formula, symmetry, case, theory, calculated Eg [eV], experiment
CsMnInCl6, "P312, No. 149", "(11-20) surface plane, slab thickness = 6.5 Å", optB88-vdW, 2.00, -
Ca2BiTaO6, R-3, -, HSE06, 3.43, -
Si2Te, Cmcm, -, HSE06, 0.00, -
CaAgCuSi2, I-4m2, at 4.5 GPa, r2SCAN, 0.00, -
Tl2CrV2Se6, "C2/m, No. 12", -, HSE06, 0.00, -
Sr4ScRh2O9, "P321, No. 150", -, HSE06, 1.66, -
Ba2ZnS2F2, "P-4m2, No. 115", -, HSE06, 3.30, -
Ba2TiSe2S2, "I4/mmm, No. 139", -, HSE06, 0.47, -
Ba5Mg4In, P4/mmm, -, r2SCAN, 0.00, -
CsCa2TaO5, "Immm, No. 71", -, HSE06, 4.79, -
RbLiPaCl6, "P-31c, No. 163", -, HSE06, 3.46, -
Ti2Cu3Al, "Cmmm, No. 65", -, PBEsol+SOC, 0.00, -
Rb2AuCuSe2, "C2/m, No. 12", -, HISS, 2.62, -
Ra2TeF2, I4/mmm, -, sX-LDA, 2.86, -
YGaAl3N5, "Imm2, No. 44", "(100) plane strained biaxially by +1.5%, remaining dimensions unchanged", PBE0, 3.81, -
Co5Si3, "I4/mcm, No. 140", -, r2SCAN, 0.00, -
NaGeTaO5, C2/c, -, HSE06, 5.16, -
MgPuBr6, "P-31m, No. 162", -, HSE06, 1.99, -
ZnCd5S2Te4, "P3m1, No. 156", -, CAM-B3LYP, 3.49, -
PdNiSi2, "Pmn21, No. 31", fixed CoNiSi2 cell, PBEsol, 0.00, -
Li8CdGa2, "R-3m, No. 166", -, r2SCAN, 0.00, -
Co3IrTe8, C2/m, -, HSE06, 0.00, -
BiSbSe3, "P21/m, No. 11", -, HSE06, 0.91, -
Au5Si, "P-62m, No. 189", -, r2SCAN-L, 0.00, -
MgZn3TeSe3, "Pm, No. 6", -, HSE06, 2.10, -
C15H12N2O3, P21, -, r2SCAN+rVV10, 3.66, -
ScAu2Sb, "I4/mmm, No. 139", -, r2SCAN, 0.00, -
1T-Gd2CCl2, -, -, HSE06, 1.45, "band gap = 0.39 eV (layered trigonal MXene-type, powder, UV-vis-NIR diffuse reflectance)"
TlCaFe2Br8, "P1, No. 1", -, HSE06, 1.46, -
RaP3, "P21/c, No. 14", -, r2SCAN+rVV10, 1.66, -
t-ZrO2, -, "+1.5% shear, axes [001] and [110]", HSE06, 5.74, "unstrained ZrO2 (tetragonal, P42/nmc): band gap = 5.8 eV"
LaBiPuO2, "I4mm, No. 107", -, HSE06, 0.00, -